Calculated properties

| Formula | Space group | Case | Functional | Remark | Formation energy [eV per atom] | observed |
|---|---|---|---|---|---|---|
| Zn$_{2}$In$_{2}$S$_{5}$ | R3m, #160 | - | DFT-r2SCAN | - | -0.78 | - |
| AuInGa | F-43m, #216 | - | DFT-r2SCAN | - | -0.23 | - |
| HfZrTaSe$_{6}$ | Cm, #8 | - | r2SCAN+D3(BJ) | - | -1.32 | - |
| NiSi2 | Fm-3m | - | RPA@r2SCAN | - | -0.22 | formation enthalpy = -20.7 kcal/mol (CaF2 type) |
| rock-salt MnO | Fm-3m | - | PET-OMATPES (a learned potential that was trained on r2SCAN), at its own relaxed structure and not DFT's | - | -1.90 | formation enthalpy = -385.2 kJ/mol (powder, tabulated thermochemical value) |
| CsCe$_{2}$CuTe$_{4}$ | Cmcm, #63 | - | r2SCAN+rVV10 | - | -1.40 | - |
| CaMgAg$_{2}$ | R-3m, #166 | - | DFT-r2SCAN | - | -0.22 | - |
| BaSrS$_{2}$ | P6$_{3}$/mmc, #194 | - | r2SCAN+rVV10 | - | -2.43 | - |
| Hf$_{6}$IrAl$_{2}$ | P-62m, #189 | - | DFT-r2SCAN | - | -0.49 | - |
| LiMnPO4 | Pnma | - | r2SCAN+D3 | D3 may have made this false | -2.48 | - |
| WTi5C4Si2 | P3m1 | - | DFT-r2SCAN | - | -0.84 | - |
| AuGa2AlAs4 | I-42m | - | DFT-HSE06 | - | -0.21 | - |
| FeNiGa | F-43m, #216 | - | DFT-r2SCAN | - | -0.04 | - |
| Zn$_{3}$InAsSe$_{3}$ | Pmm2, #25 | - | DFT-HSE06 | - | -0.71 | - |
| lithium metaaluminate (LiAlO$_{2}$) | I-42d, #122 | - | r2SCANh | - | -2.96 | LiAlO2 (γ, P41212): formation enthalpy = -1188.7 kJ/mol (298.15 K, solution calorimetry) |
| TlBiSeS | R3m, #160 | - | r2SCAN+rVV10 | - | -0.50 | - |
| VCr$_{5}$Ir$_{6}$ | Immm, #71 | - | DFT-r2SCAN | - | -0.31 | - |
| Sc4Rh5Zn | P4/mmm | - | DFT-r2SCAN | - | -0.98 | - |
| FeCu | Cmme | - | DFT-r2SCAN | - | 0.07 | FeCu (alloy, Fm-3m): formation enthalpy = 25.99 kJ/mol (DSC heat of decomposition into Fe and Cu) |
| Rb2InSnBr5 | Cmc21 | - | r2SCAN+rVV10 | - | -1.31 | - |
| Bi7O5F11 | C2 | - | rev-vdW-DF2 | - | -2.15 | - |
| CoPtNi$_{2}$Si$_{4}$ | Amm2, #38 | Amm2 order with 60% unlike pairs | DFT-r2SCAN | - | -0.27 | - |
| W$_{2}$TiTe$_{6}$ | P-6m2, #187 | - | r2SCAN+rVV10 | - | -0.27 | - |
| Lu$_{2}$Sc$_{3}$GaN$_{6}$ | Pm, #6 | - | DFT-r2SCAN | - | -1.78 | - |
| HgCd$_{4}$Te$_{5}$ | R3m, #160 | - | r2SCAN+rVV10 | - | -0.44 | - |
| AcCo2Si2 | I4/mmm | - | DFT-r2SCAN | - | -0.56 | - |
| Mg7ReO6(O2)5 | P1 | - | DFT-r2SCAN | - | -1.76 | - |
| EuCd$_{2}$P$_{2}$ | P-3m1, #164 | - | rev-vdW-DF2 | - | -0.64 | - |
| Pt2Cu13 | P-1 | - | DFT-r2SCAN | - | -0.07 | - |
| beta-selenium(IV) chloride | - | - | DFT-PBE | it relaxed far from the starting structure | -0.39 | formation enthalpy = -192.9 kJ/mol (298 K) |
| HfTi2C2 | R-3m | - | SevenNet-l3i5 (machine-learned potential) | - | -0.81 | - |
| SrIrInSn | R3m, #160 | - | DFT-r2SCAN | - | -0.49 | - |